DFT results

amorphous indium-gallium-zinc-oxygen (14.3 at.% In, 14.3 at.% Ga, 14.3 at.% Zn and 57.1 at.% O), substitutional Sn on the Zn site, ⟨…⟩ over sites
functional: DFT-HSE06
remark: this method failed its lab check; a learned potential made the glass; only 1 of 6 sites gave a value
transition level above valence band (+2/+1): 2.87 eV
transition level below conduction band (+2/+1): -0.37 eV
transition level above valence band (+1/0): 2.32 eV
transition level below conduction band (+1/0): 0.18 eV

Ti6O [#162]
functional: DFT-r2SCAN
resistivity at 300 K (a): 96 μΩ cm
resistivity at 300 K (c): 42 μΩ cm

In2Ba4Te2Se5 [#127], antisite In on the Ba sublattice, Wyckoff site 4g, x = 0.15, y = 0.66, z = 0, growth conditions minimizing the defect's E_form
functional: r2SCAN+rVV10 with HSE06 band edges
formation energy with Fermi level in mid gap: 0.48 eV

GaAl3La6Ge2 [#5]
functional: PET-MAD-S 1.6 (machine-learned potential)
shear modulus (Hill average): 22.75 GPa
Young's modulus (Hill average): 59.63 GPa
highest zone-centre vibration of the computed cell: 239.8 cm⁻¹
energy of mixing from La2AlGa and La2AlGe in the Amm2 structure: 1.064 meV/atom
Poisson's ratio (Hill average): 0.311
longitudinal speed of sound in a polycrystal: 3.855 km/s

Ir6Zr5Sc [#12]
functional: DFT-r2SCAN
permittivity at 633 nm (ε1): -2.0
permittivity at 633 nm (ε2): 22

AgLi2PS4 [#31]
functional: DFT-r2SCAN
volume: 20 Å³ per atom

La2Si2O7 [C2/m]
functional: r2SCAN+SOC
valence spin splitting: 0.00 meV
valence spin splitting coefficient α: 0.00 eV Å
conduction spin splitting: 0.00 meV
conduction spin splitting coefficient α: 0.00 eV Å

NbI4 [#36]
functional: DFT-HSE06
computed band gap: 1.0 eV

PdUCl6 [C2/m]
functional: r2SCAN+rVV10
energy above hull: 49 meV/atom
cohesive energy: 3.89 eV/atom
density: 4.45 g/cm³
formation energy with spin-orbit coupling: -1.609 eV/atom

Zr5GeSb3 [#193], neutral Zr monovacancy, Wyckoff 4d, x = 1/3, y = 2/3, z = 0, zirconium-rich growth
functional: DFT-r2SCAN
unrelaxed formation energy: 1.79 eV
change of net moment: 0.0 μB

Rh2Ni3Fe [#12]
functional: r2SCAN+SOC
magnetic anisotropy constant: 1.70 MJ/m³
magnetic anisotropy energy: 0.19 meV per magnetic atom
magnetic anisotropy field: 3.8 T
magnetic hardness parameter: 1.30
bound on the energy product: 254 kJ/m³
spin magnetisation: 1.13 T

SnS2 [#72]
functional: r2SCAN+rVV10
computed least direct gap: 2.39 eV
computed band gap with spin-orbit coupling: 2.38 eV
experiment: SnS2 (CdI2 type, P-3m1): band gap = 2.21 eV (single crystal, 300 K, indirect, allowed transitions, optical absorption); SnS2 (P-3m1): smallest direct gap = 2.88 eV (optical measurement)

PuCe2Rb3Se6 [#12]
functional: r2SCAN+rVV10
energy above hull: 0.0 meV/atom
cohesive energy: 4.54 eV/atom
density: 5.34 g/cm³

W2AlSi [P4mm]
functional: DFT-r2SCAN
electrons per atom (filled shells, W 5d): 5.1
band centre from the Fermi level (filled shells, W 5d): -2.71 eV
electrons per atom (filled shells, Al 3p): 2.2
band centre from the Fermi level (filled shells, Al 3p): -4.23 eV
electrons per atom (filled shells, Si 3p): 2.8
band centre from the Fermi level (filled shells, Si 3p): -4.32 eV

W5Ta4Co [P4/mmm]
functional: DFT-PBEsol
volume: 16 Å³ per atom

Zn5Mg2S4Se3 [#160]
functional: DFT-r2SCAN
computed smallest direct gap: 2.250 eV

RbCuMnTe2 [I-4m2]
functional: r2SCAN+rVV10
electron density of states mass: 1.8 m_e
effective density of conduction states at 300 K: 6.3e+19 per cm³
distance to the next conduction band of its spin: 0.04 eV
hole mass: 0.70 m_e
hole density of states mass: 1.8 m_e
effective density of valence states at 300 K: 6.2e+19 per cm³

WCaBa2O6 [#87]
functional: r2SCAN for the defects, against the other code's G0W0 band edges
p-type doping limit above G0W0's valence-band top: 1.56 eV
n-type doping limit below G0W0's conduction-band bottom: -0.25 eV

RuLaSiN [#129]
functional: DFT-r2SCAN
states at the Fermi level: 0.22 per eV per atom

C11H15N5S [P-1]
functional: r2SCAN+rVV10
energy above hull: 181 meV/atom
cohesive energy: 4.65 eV/atom
density: 1.42 g/cm³

ZnSrOS [#186]
functional: DFT-PBEsol
lowest optical phonon at the zone centre (negative if imaginary): 62.28 cm⁻¹
mean electronic relative permittivity: 4.910
mean lattice thermal conductivity at 300 K: 5.486 W/(m K)
lattice thermal conductivity across the c axis at 300 K: 5.875 W/(m K)
lattice thermal conductivity along the c axis at 300 K: 4.709 W/(m K)
mean lattice thermal conductivity at 300 K with a single isotope of each element: 5.586 W/(m K)

Ge7STe6 [#166]
functional: DFT-PBEsol
energy of formation: -0.1 eV per atom

Ru2PdGa3 [Cmmm]
functional: DFT-r2SCAN
shear modulus: 93.7 GPa
Young's modulus: 244 GPa
Poisson ratio: 0.30
density: 10.4 g/cm³
hydrostatic bulk modulus: 204 GPa
universal anisotropy index: 0.05

Ca3P2S8 [#164]
functional: DFT-r2SCAN
remark: has imaginary modes; without LO-TO splitting
top optical phonon: 639 cm⁻¹

AlPt3O8 [#166]
functional: r2SCAN+rVV10
computed band gap: 0.0 eV

Zn11CoZr [#12]
functional: DFT-r2SCAN
resistivity times mean free path along worst axis: 22.4 ×10⁻¹⁶ Ω m²
spin polarisation of current: 42 %

1L GaS supported on Co(10-10)
functional: r2SCAN+rVV10
unrelaxed work of separation: 0.839 J/m²
spacing: 2.089 Å
work function of the contact: 4.834 eV
change of vacuum level on adding the sheet: -0.624 eV

C4H8N2O2Se [#2]
functional: r2SCAN+D3(BJ)
remark: doubtful
mean electron mass: 3.81 electron masses

Ga2SrSiO6 [#15]
functional: DFT-r2SCAN
energy of formation: -2.6 eV per atom

Ir2Ru(0001) slab [#194]
functional: r2SCAN+rVV10
work function: 5.6 eV

PtNb, (100) thin film, thickness of about 9 Å, with substitution of the outermost Nb by V
functional: LDA (VWN)
net moment: 0.1 μB per atom

ordered Ba0.5Sr0.5Ni3 [#166], under an applied pressure of 4 GPa
functional: DFT-r2SCAN
volume: 18 Å³ per atom